- CaAl2Cl8 (I4_1/acd): hybrid DFT (HSE06) calculated energy band gap 6.93 eV
- TlAg2CdCl8 (P2/m): r2SCAN+rVV10 calculated energy band gap 0.28 eV
- PuOBr (P4/nmm): hybrid DFT (HSE06) calculated energy band gap 2.85 eV
- UZrSe4 (C2/m): hybrid DFT (HSE06) calculated energy band gap 1.27 eV
- Zr4Sn2CN (P-3m1): DFT (r2SCAN) calculated energy band gap 0.00 eV
- AlGeTe3 (P-31m): DD-RSH-CAM with spin-orbit coupling calculated energy band gap 1.43 eV
- CaCuF4 (I4/mcm): hybrid DFT (HSE06) calculated energy band gap 5.60 eV
- NiTe2 (Cmcm): HSE12s calculated energy band gap 0.00 eV; vs measured: NiTe2 (P-3m1): band gap 0 eV (a metal, no gap)
- ZrNbCSi (P-3m1), on the lattice of ZrNbCGe: hybrid DFT (HSE06) calculated energy band gap 0.00 eV
- rhombohedral BaTiO3 (R3m), +1% biaxial strain in the (10-10) plane: mBEEF calculated energy band gap 3.12 eV; vs measured: unstrained BaTiO3 (P4mm): band gap 3.1 eV (bulk)
- AuGeP (P3m1): DFT-PBEsol calculated energy band gap 0.00 eV
- Ga2AlAsTe3 (Cm): GW (G0W0 from r2SCAN) calculated energy band gap 1.14 eV
- Kr (P6_3/mmc): r2SCAN+D3(BJ) calculated energy band gap 8.05 eV; vs measured: Kr (Fm-3m): band gap 11.59 eV
- Cr2N (P-31m): SCAN calculated energy band gap 0.00 eV; vs measured: band gap 0 eV (metallic, no gap)
- Na2AuBi (Cmcm): hybrid DFT (HSE06) calculated energy band gap 0.66 eV
- Sr2Ca2Zn2P2BiSb (Cm): r2SCAN+SOC calculated energy band gap 0.27 eV